- ZrCd (Pmma): r²SCAN magnetization M 0.00 Bohr magnetons per atom
- rock-salt LiBr (Fm3̄m): GW (G₀W₀@PBE) theoretical direct gap Eg,dir 7.381 eV [expt.: band gap 7.95 eV (NaCl structure)]
- LiBF₄ (I4₁/a): r²SCAN+rVV10 volumetric mass density 2.56 g/cc, cohesive energy 5.08 eV/atom [expt.: LiBF4 (P3121): density 1.967 g/cm³]
- LiCaP (P6̄2m), under biaxial strain of +2% in the (0001) plane, other dimensions fixed: GGA-PBEsol softest optical mode frequency at q = 0 (negative if unstable) 143.2 cm^-1, average ε∞ 8.445, direction-averaged n(0) 2.906
- NaCl-type CdSe: revTPSS electronic density of states near the Fermi level (within about 0.2 eV) 0.270 states/eV per atom, mean carrier speed at the Fermi energy 3.494 10⁵ m/s, energy relative to wurtzite 55.72 meV/atom
- tetragonal LaC₂, (001) biaxial strain, ε = +1.2%: PET-OMat-S (machine-learned potential) E_strained − E_unstrained 2.885 meV/atom, half-trace of the in-plane stress tensor (compression negative) 2.176 GPa
- CdSnAsP (I2₁2₁2₁): G₀W₀@r²SCAN (with r²SCAN's spin-orbit coupling added) theoretical spin-orbit-corrected G0W0 minimum direct gap 0.63 eV, smallest vertical gap minus band gap by single-shot GW including spin-orbit effects 0.00 eV
- Li2Th5As2O8 (I4/mmm): HSE06 theoretical direct gap Eg^dir 1.60 eV
- CuHgAlTe₃ (C222₁): HSE06 mean atomic volume 30.0 Å3/atom
- Zn2Ni3O6 (C2/m): r²SCAN+rVV10 mean atomic volume 9.6 Å3/atom
- TlI (Fd-3m): r²SCAN+rVV10 volumetric mass density 7.45 g/cc, signed distance to the hull of all other phases (positive above) 330 meV/atom, cohesive energy 2.30 eV/atom [expt.: TlI (Cmcm): cohesive energy 425 kJ/mol (heats of formation); TlI (yellow rhombic, Cmcm): density 7.1 g/cm³]
- SrAlSiH (P3m1): GGA-PBEsol bulk modulus B0 55 GPa
- TiNbCl8 (C2): r²SCAN+rVV10 maximum magnetic moment on an individual atom 0.38 μ_B, spontaneous magnetization 0.00 T, magnetic energy difference ΔE = E_other − EFM (lowest-energy other order) -9.4 meV per magnetic atom
- 2H-SiC (P6₃mc), (112̄0) biaxial strain, ε = +0.8%: MEAM (force field) mean atomic volume 10.5 Å3/atom [expt.: unstrained SiC (P63mc): volume 10.34 Å³/atom (diffraction)]
- ordered Mg₀.₅Cd₀.₅S (Pmc2₁): r²SCANh formation energy from the elements -1.26 eV/atom
- Na₂TeO₄ (Pbam), window: 50 150: r²SCAN position of the strongest infrared absorption line in the range 50 to 150 cm⁻¹ 89 cm^-1, IIR of the most intense line in the range 50–150 cm⁻¹ 9 km/mol per formula unit, integrated infrared intensity per unit volume over the 50–150 cm⁻¹ region 0.12 km/mol per Å³, strength of the most intense infrared absorption line from 50 to 150 cm⁻¹, normalised to the whole-spectrum total 0.0 %, maximum phonon frequency ω_max at the Gamma point (no NAC) 799 cm^-1